According to GGA-PBE, bismuth tellurium iodide [P3m1] (remark: of the electrons alone, at long wavelengths) has a real part of the refractive index of 3.06 and a birefringence magnitude of 1.09.

At the r²SCAN+rVV10 level, Cr (110)/niobium monoxide-structured NbO (110) shows a work of interfacial separation per unit area of 3.28 J m-2, a Wad (capped at 2γ_metal) of 3.28 J m-2, a contact angle θ of 87 ° and a metal–substrate distance of 1.85 angstrom.

According to r²SCAN, a (100)-oriented K₄ThMo₄O₁₆ surface [I4₁/a] (terminated by O (out of MoO) over K, O, Mo (out of MoO) and 2 O) has a position of filled surface states above the valence band edge of 0.18 eV and a scalar surface stress ½ Tr f (positive if tensile) of 0.4 N/m.

At the r²SCAN+rVV10 level, a (100)-oriented BaAu₂BiSb surface [P4/nmm] (7.4 Å film) (remark: doubtful: it includes the strain energy of another functional's geometry) shows a specific surface energy of 0.7 J m-2.

At the r²SCAN+rVV10 level, C₁₄H₁₄N₄O₄ [P-1] (-1.5% biaxial strain in the (001) plane) (remark: doubtful) shows an average electron effective mass of 4.04 mₑ.

According to MACE-MPA-0 (machine-learned potential), Mo₂Co₃Cu [P-6m2] has a bulk elastic modulus of 196 GPa.

At the GGA-PBEsol level, yttrium vanadate [I4₁/amd] shows a bulk elastic modulus of 138 GPa. In experiments on YVO4 (I41/amd), the bulk modulus is 130 GPa (powder, high-pressure X-ray diffraction in nitrogen).

At the r²SCAN level, ScZr₂NbC₄ [P2/m] shows a bulk elastic modulus of 233 GPa.

According to r²SCAN, the (10-11) surface of Mg3Cu2Zn2P4 [P-3m1] (ending in Mg over Cu, P and P) has an electron work function of 3.3 eV.

At the r²SCAN level, a (100)-oriented rubidium phosphinate surface [Pnma] (terminated by H over RbPO₂) shows a specific surface energy of 0.2 J m-2.

At the r²SCAN level, AlB2-type gadolinium disilicide shows an Im ε_inter at ħω = 0.5 eV of 86, an Im ε_inter at ħω = 0.75 eV of 100, an Im ε_inter at ħω = 1 eV of 46, an Im ε_inter at ħω = 1.25 eV of 43, an Im ε_inter at ħω = 1.5 eV of 36 and an Im ε_inter at ħω = 2 eV of 21.

According to r²SCAN+U and HSE06, Ca₃ZnCoO₆ [C2/c] has a highest polar LO phonon frequency of 680 cm⁻¹.

According to HSE06, Ba6Cu11F34 [P-1] has a largest absolute integrated magnetization in any Cu atomic sphere of 0.82 μ_B.

According to r²SCAN+rVV10 shifted to the HSE06 gap, KLaSe4 [P4/nbm] has a calculated blueshift of the absorption onset from the bandgap of 0.81 eV, an absorption threshold for vertical transitions at α = 10 μm⁻¹ of 2.82 eV, an absorption coefficient at 589 nm from direct transitions of 0.00 per μm and a theoretical maximum power conversion efficiency of a 0.5 μm thick solar cell from direct absorption of 9.1 %.

At the r²SCAN + SOC level, MgGeS3 [C2/m] shows a magnitude of the valence-band spin splitting of 0.00 meV, a spin-splitting parameter α of the valence band of 0.00 eV Å, a spin splitting of the conduction band of 0.00 meV and a spin-splitting coefficient α for conduction electrons of 0.00 eV Å.

According to r²SCAN+rVV10, SrMg₂Sb₂ [P-3m1] has an E_hull of 0.0 meV/atom, a cohesive energy Ec of 3.16 eV/atom, a calculated density of 4.20 g/cm^3 and a formation energy per atom including spin-orbit coupling of -0.931 eV/atom. When SrMg2Sb2 (P-3m1) is measured, the density is 4.2 g/cm³ (Al2CaSi2 type, X-ray density).